DFT results

| Crystal | Space group | System | experiment | Functional | Remark | Result |
|---|---|---|---|---|---|---|
| hexagonal Pt2B(0001)/hexagonal WS2(0001) stack | - | - | - | r2SCAN+rVV10 | this method failed a lab check: work of separation | work of separation (WoS) 0.682 J m-2 |
| CmSF | P4/nmm | - | - | r2SCAN shifted to the HSE06 gap | - | refractive index in the long-wavelength limit 2.40; clamped-ion dielectric permittivity ε(∞) 5.78; index of refraction at 589 nm 2.53; long-wavelength birefringence 0.183; birefringence at a wavelength of 589 nm 0.237; direct absorption onset at α = 1 μm⁻¹ 3.04 eV |
| Nb4InB2S | P-6m2 | - | - | r2SCAN meta-GGA | - | spectral reflectance R(λ) at 450 nm 49 %; spectral reflectance R(λ) at 550 nm 47 %; spectral reflectance R(λ) at 633 nm 48 %; spectral reflectance R(λ) at 650 nm 48 % |
| A15 Cr3Si | - | - | C11 = 415.5 GPa (single crystal, ultrasonic wave speeds), C12 = 98.7 GPa, C44 = 128.7 GPa (single crystal, ultrasonic wave speeds) | HSEsol | in the listed cell's axes, as a mean over any domains of the calculated R-3c structure | elastic constant C11 191 GPa; elastic constant C12 60.8 GPa; elastic constant C13 60.8 GPa; elastic constant C33 191 GPa; elastic constant C44 89.9 GPa; elastic constant C66 89.9 GPa |
| Zr3Sn2S3Se7 | P3m1 | - | - | r2SCAN+rVV10 | - | harmonic mean of the directional hole effective masses 1.262 m_e |
| Y4GaTe2Se | P2/m | - | - | r2SCAN+rVV10 | - | G 40.1 GPa; modulus of elasticity 100 GPa; Poisson ratio 0.25; mass density 5.84 g/cc; inverse volume compressibility 66.4 GPa; universal elastic anisotropy index 1.2 |
| Pb3GeO5 | P2_1 | substitutional Sb on the Ge site | - | r2SCAN with HSE06 band edges | - | FWHM at 300 K of the luminescence from hole capture by a centre of charge -1 0.58 eV |
| Ga(NO2)(NO3)4 | C2 | - | - | G0W0 with the Bethe-Salpeter equation (from r2SCAN) | - | theoretical optical band gap (G0W0-BSE) 3.37 eV; lowest G₀W₀-BSE excitation energy at Q = 0 3.37 eV; theoretical exciton binding energy E_b accounted for in the optical band gap 2.88 eV |
| TiNbB2 | Amm2 | - | - | r2SCAN meta-GGA | - | E_f -0.88 eV/atom |
| Mg4Al | Immm | - | - | r2SCAN+rVV10 | - | bulk modulus 46 GPa |
| Ba2SrMg | P4/mmm | - | - | GGA-PBEsol | - | electronic DOS in a window of about ±0.2 eV centered on the Fermi energy 1.259 states/eV per atom; average v_F 2.427 10⁵ m/s; G_H 8.15 GPa; VRH Young's modulus 20.19 GPa; elastic constant C11 23.33 GPa; elastic constant C12 5.96 GPa |
| PbO | P4/nmm | - | - | r2SCAN meta-GGA | - | net magnetic moment μ 0.00 μB/atom |